{"formula": "SrNb(PO₄)₂", "sg": "#12", "xc": "r²SCAN shifted to the HSE06 gap", "static refractive index n(0)": 1.74, "electronic contribution to the dielectric constant": 3.02, "index of refraction n for 589 nm light": 1.78, "double refraction at long wavelengths": 0.061, "birefringence at 589 nm": 0.076, "direct optical absorption onset E_onset at 1 μm⁻¹ [eV]": 2.44}
{"formula": "Cd₂OSe", "sg": "#122", "xc": "r²SCAN shifted to the HSE06 gap", "static refractive index n(0)": 2.56, "electronic contribution to the dielectric constant": 6.54, "index of refraction n for 589 nm light": 2.51, "double refraction at long wavelengths": 0.081, "birefringence at 589 nm": 0.174, "direct optical absorption onset E_onset at 1 μm⁻¹ [eV]": 0.88}
{"formula": "sodium iron double tungstate", "sg": "#13", "xc": "r²SCAN+U shifted to the HSE06 gap", "static refractive index n(0)": 2.14, "electronic contribution to the dielectric constant": 4.59, "index of refraction n for 589 nm light": 2.22, "double refraction at long wavelengths": 0.077, "birefringence at 589 nm": 0.093, "νd": 21}
{"formula": "Fr₃OsO₄", "sg": "#139", "xc": "r²SCAN shifted to the HSE06 gap", "static refractive index n(0)": 1.99, "electronic contribution to the dielectric constant": 3.94, "index of refraction n for 589 nm light": 1.92, "double refraction at long wavelengths": 0.247, "birefringence at 589 nm": 0.279, "direct optical absorption onset E_onset at 1 μm⁻¹ [eV]": 1.76}
{"formula": "Cu₂Mg₇O₉", "sg": "#2", "xc": "r²SCAN shifted to the HSE06 gap", "static refractive index n(0)": 1.82, "electronic contribution to the dielectric constant": 3.33, "index of refraction n for 589 nm light": 1.87, "double refraction at long wavelengths": 0.208, "birefringence at 589 nm": 0.260, "νd": 23}
{"formula": "Cm₅Nb₂O₁₂", "sg": "#12", "xc": "r²SCAN shifted to the HSE06 gap", "static refractive index n(0)": 2.27, "electronic contribution to the dielectric constant": 5.13, "index of refraction n for 589 nm light": 2.08, "double refraction at long wavelengths": 0.245, "birefringence at 589 nm": 0.683, "direct optical absorption onset E_onset at 1 μm⁻¹ [eV]": 1.81}
{"formula": "(Br3)(AsF6)", "sg": "P-1", "xc": "r²SCAN+rVV10 shifted to the HSE06 gap", "static refractive index n(0)": 1.75, "electronic contribution to the dielectric constant": 3.05, "index of refraction n for 589 nm light": 1.80, "double refraction at long wavelengths": 0.484, "birefringence at 589 nm": 0.573, "νd": 16}
{"formula": "Cs3At2Br", "sg": "P-3m1", "xc": "r²SCAN+rVV10 shifted to the HSE06 gap", "static refractive index n(0)": 1.73, "electronic contribution to the dielectric constant": 3.01, "index of refraction n for 589 nm light": 1.78, "double refraction at long wavelengths": 0.005, "birefringence at 589 nm": 0.006, "νd": 24}
{"formula": "Na₆U₂Mo₄O₂₁", "sg": "#2", "xc": "r²SCAN shifted to the HSE06 gap with spin–orbit coupling", "static refractive index n(0)": 1.93, "electronic contribution to the dielectric constant": 3.72, "index of refraction n for 589 nm light": 1.98, "double refraction at long wavelengths": 0.052, "birefringence at 589 nm": 0.068, "νd": 26}
{"formula": "digallium triselenide", "sg": "#12", "xc": "r²SCAN+rVV10 shifted to the HSE06 gap", "static refractive index n(0)": 2.66, "electronic contribution to the dielectric constant": 7.10, "index of refraction n for 589 nm light": 2.94, "double refraction at long wavelengths": 0.298, "birefringence at 589 nm": 0.440, "direct optical absorption onset E_onset at 1 μm⁻¹ [eV]": 2.30, "experiment": "Ga2Se3 (F-43m): refractive index = 2.7 (Wemple-DiDomenico fit to the index from reflectance below the gap); Ga2Se3 (phase not stated): electronic permittivity = 8.9"}
{"formula": "Na8HfP4", "sg": "Fd-3m", "xc": "r²SCAN shifted to the HSE06 gap", "static refractive index n(0)": 2.40, "electronic contribution to the dielectric constant": 5.77, "index of refraction n for 589 nm light": 2.74, "direct optical absorption onset E_onset at 1 μm⁻¹ [eV]": 2.56, "calculated energy difference ΔE (absorption onset minus band gap) [eV]": 0.48, "direct optical absorption onset E_onset at 10 μm⁻¹ [eV]": 2.79}
{"formula": "C₁₃H₁₁CuNO₄", "sg": "#9", "xc": "r²SCAN+rVV10 shifted to the HSE06 gap", "static refractive index n(0)": 1.88, "electronic contribution to the dielectric constant": 3.53, "index of refraction n for 589 nm light": 1.96, "double refraction at long wavelengths": 0.165, "birefringence at 589 nm": 0.210, "νd": 13}
{"formula": "LaAuTe₂", "sg": "#113", "xc": "r²SCAN+rVV10 shifted to the HSE06 gap", "static refractive index n(0)": 3.32, "electronic contribution to the dielectric constant": 11.0, "index of refraction n for 589 nm light": 4.05, "double refraction at long wavelengths": 0.154, "birefringence at 589 nm": 0.368, "direct optical absorption onset E_onset at 1 μm⁻¹ [eV]": 1.10}
{"formula": "C₁₅H₁₇AuBrN₅", "sg": "#2", "xc": "r²SCAN+rVV10 shifted to the HSE06 gap", "static refractive index n(0)": 1.77, "electronic contribution to the dielectric constant": 3.14, "index of refraction n for 589 nm light": 1.82, "double refraction at long wavelengths": 0.149, "birefringence at 589 nm": 0.163, "νd": 23}
{"formula": "PtGa₂Cl₈", "sg": "#12", "xc": "r²SCAN+rVV10 shifted to the HSE06 gap", "static refractive index n(0)": 1.81, "electronic contribution to the dielectric constant": 3.26, "index of refraction n for 589 nm light": 1.84, "double refraction at long wavelengths": 0.154, "birefringence at 589 nm": 0.170, "νd": 33}
{"formula": "K2AgGaF6", "sg": "Fm-3m", "xc": "r²SCAN shifted to the HSE06 gap", "static refractive index n(0)": 1.48, "electronic contribution to the dielectric constant": 2.18, "index of refraction n for 589 nm light": 1.49, "νd": 71, "direct optical absorption onset E_onset at 1 μm⁻¹ [eV]": 5.23, "calculated energy difference ΔE (absorption onset minus band gap) [eV]": 0.95}
{"formula": "Nd₃NiGaS₇", "sg": "#173", "xc": "r²SCAN shifted to the HSE06 gap", "static refractive index n(0)": 2.48, "electronic contribution to the dielectric constant": 6.17, "index of refraction n for 589 nm light": 2.61, "double refraction at long wavelengths": 0.027, "birefringence at 589 nm": 0.052, "νd": 14}
{"formula": "CdReO₄F", "sg": "#12", "xc": "r²SCAN shifted to the HSE06 gap", "static refractive index n(0)": 1.82, "electronic contribution to the dielectric constant": 3.32, "index of refraction n for 589 nm light": 1.86, "double refraction at long wavelengths": 0.030, "birefringence at 589 nm": 0.033, "νd": 31}
{"formula": "AuScO₂", "sg": "#166", "xc": "r²SCAN shifted to the HSE06 gap", "static refractive index n(0)": 2.48, "electronic contribution to the dielectric constant": 6.17, "index of refraction n for 589 nm light": 2.67, "double refraction at long wavelengths": 0.252, "birefringence at 589 nm": 0.387, "νd": 8.5}
{"formula": "Li6CuF8", "sg": "I4/mmm", "xc": "r²SCAN shifted to the HSE06 gap", "static refractive index n(0)": 1.40, "electronic contribution to the dielectric constant": 1.96, "index of refraction n for 589 nm light": 1.41, "double refraction at long wavelengths": 0.019, "birefringence at 589 nm": 0.019, "νd": 84}
{"formula": "copper(II) sulfate", "sg": "#2", "xc": "r²SCAN shifted to the HSE06 gap", "static refractive index n(0)": 1.72, "electronic contribution to the dielectric constant": 2.96, "index of refraction n for 589 nm light": 1.76, "double refraction at long wavelengths": 0.147, "birefringence at 589 nm": 0.178, "νd": 25, "experiment": "CuSO4 (hydrocyanite): refractive index = 1.733 (at 589 nm, single value)"}
{"formula": "K6SrI8", "sg": "Fm-3m", "xc": "r²SCAN+rVV10 shifted to the HSE06 gap", "static refractive index n(0)": 1.73, "electronic contribution to the dielectric constant": 2.98, "index of refraction n for 589 nm light": 1.77, "νd": 27, "direct optical absorption onset E_onset at 1 μm⁻¹ [eV]": 5.14, "calculated energy difference ΔE (absorption onset minus band gap) [eV]": 0.01}
{"formula": "FePdF6", "sg": "R-3", "xc": "r²SCAN+U shifted to the HSE06 gap", "static refractive index n(0)": 1.82, "electronic contribution to the dielectric constant": 3.33, "index of refraction n for 589 nm light": 1.93, "double refraction at long wavelengths": 0.091, "birefringence at 589 nm": 0.091, "direct optical absorption onset E_onset at 1 μm⁻¹ [eV]": 2.37}
{"formula": "C₁₀H₁₄N₂O₈P₂Zn₂", "sg": "#14", "xc": "r²SCAN+rVV10 shifted to the HSE06 gap", "static refractive index n(0)": 1.69, "electronic contribution to the dielectric constant": 2.86, "index of refraction n for 589 nm light": 1.73, "double refraction at long wavelengths": 0.183, "birefringence at 589 nm": 0.211, "νd": 26}